DFT results

* Mo2ZrCN2 (space group P3m1, #156): BLYP N(E) within ~0.2 eV of EF 0.517 states/eV per atom
* ZnIrNbO6 (space group P42nm, #102): DFT-HSE06 theoretical Eg 1.40 eV
* RbK2AgO2 (space group Pnnm, #58): DFT-r2SCAN DOS effective mass md* of the conduction band 0.89 m_0, effective density of states in the conduction band at room temperature 2.1e+19 per cm³, gap to the next-higher conduction band 0.70 eV, effective mass of a hole (m*h) 11 m_0, mdh* 20 m_0, hole effective density of states (Nv) at room temperature 2.2e+21 per cm³
* Fe4Ni (space group I4/m, #87): DFT-r2SCAN logarithmic derivative of the magnetic moment with respect to volume 0.45, bulk modulus B 186 GPa [experiment: Fe0.8Ni0.2 (alloy, ε (hcp), P63/mmc): bulk modulus = 171.8 GPa (high-pressure phase, extrapolated to zero pressure, diamond-anvil XRD)]
* GaNbO4(010) surface (space group Pnc2, #30), 9.3 Å thick layer: WC theoretical min. direct gap 3.239 eV
* YSc4 (space group I4/mmm, #139): DFT-PBEsol N(E) within ~0.4 eV of EF 1.760 states/eV per atom
* La3Au4Al7 (space group C2/m, #12): DFT-r2SCAN bare conduction-electron plasma energy Ep 3.24 eV, minimum unscreened plasma energy over polarizations 2.52 eV, lowest plasmon energy 13.62 eV, Q_LSP (−ε′/ε″) at 633 nm 0.20, solar absorptance αs (opaque) 39 %, light transmittance τv of a 10 nm layer 23 %
* BaScF5 (space group Immm, #71): DFT-r2SCAN modulus of elasticity in shear 19.0 GPa, Young's modulus E 51.5 GPa, Poisson ratio 0.36, D_calc 3.39 g/cm^3, bulk modulus B 57.8 GPa, universal elastic anisotropy (AU) 16
* CaAu2Zn2In (space group P-3m1, #164): DFT-r2SCAN product of resistivity and electron mean free path along the least favourable axis 17.7 ×10⁻¹⁶ Ω m²
* LaYMo2N6 (space group Amm2, #38): DFT-PBEsol (remark: doubtful) average electronic part of the relative permittivity 9.777, polarization-averaged long-wavelength refractive index 3.127
* PdCuZn2 (space group P4/mmm): DFT-r2SCAN C11 148 GPa, C12 148 GPa, C13 140 GPa, C33 161 GPa, C44 88.1 GPa, C66 88.7 GPa
* In5Sn4Bi (space group P4/mmm, #123): DFT-r2SCAN Sn 5p electron count per atom (filled states) 2.3, mean energy of the filled tin 5p states measured from the Fermi level -3.05 eV, Bi 6s electron count per atom (filled states) 1.8, mean energy of the filled bismuth 6s states measured from the Fermi level -10.76 eV, Bi 6p electron count per atom (filled states) 3.0, mean energy of the filled bismuth 6p states measured from the Fermi level -2.81 eV
* Ag2ZrTe3 (space group C2/m, #12): r2SCAN+rVV10 E_above_hull 7 meV atom⁻¹, cohesive energy per atom 3.87 eV atom⁻¹, D_calc 6.87 g/cm^3, formation energy E_f calculated with spin–orbit coupling (SOC) -0.556 eV atom⁻¹
* CaAuCu (space group Imm2, #44): DFT-r2SCAN softest optical mode frequency at q = 0 (negative if unstable) 60.94 1/cm
* Zr2OF5 (space group Imm2, #44), keeping the Ti2OF5 lattice: BEEF-vdW N(E) within ~0.2 eV of EF 0.679 states/eV per atom
* MgScInS4 (space group Imma, #74), calculated at 600 K: DFT-r2SCAN single-grain lattice thermal conductivity κl (a axis, 100 nm grain) 2.5 W m⁻¹ K⁻¹, κL along b in a single 100 nm grain 2.7 W m⁻¹ K⁻¹, lattice thermal conductivity κL of an individual 100 nm crystallite along the c axis 2.4 W m⁻¹ K⁻¹
* RuO2 (space group Pbcn, #60): DFT-r2SCAN C44 80.2 GPa, C55 147 GPa, C66 158 GPa
* Y2ScIn3Se6 (space group C2/m): r2SCAN+rVV10 In a-axis RMS displacement at 298 K 0.163 angstrom, u_rms(In) along b at 298 K 0.163 angstrom, 298 K rms displacement ⟨u_c²⟩^(1/2) of indium atoms 0.223 angstrom, Se a-axis RMS displacement at 298 K 0.101 angstrom, u_rms(Se) along b at 298 K 0.102 angstrom, 298 K rms displacement ⟨u_c²⟩^(1/2) of selenium atoms 0.112 angstrom
* Ga4NP2Sb (space group Pmm2, #25), Te_Sb, on 1 of 4 sublattice sites: DFT-PBEsol N(E) within ~0.4 eV of EF 0.149 states/eV per atom
* SrRuO3 (space group Cmmm, #65): DFT-r2SCAN max. atomic-sphere spin moment ms 0.57 μ_B [experiment: SrRuO3 (Pnma): ordered moment = 1.4 μB (for Ru, neutron powder diffraction)]
* Ca8Fe5W3O24 (space group P-1, #2): r2SCAN+U C11 269 GPa, C12 111 GPa, C13 107 GPa, C22 268 GPa, C23 111 GPa, C33 284 GPa
* Na2Hg7 (space group R-3m, #166): DFT-r2SCAN bulk modulus B 26 GPa
* VNi3(10-10) surface (space group P63/mmc, #194), 8.5 Å thick layer: vdW-DF-cx work function 4.52 eV
* LuCu4Al8 (space group I4/mmm, #139): DFT-r2SCAN bulk modulus B 116 GPa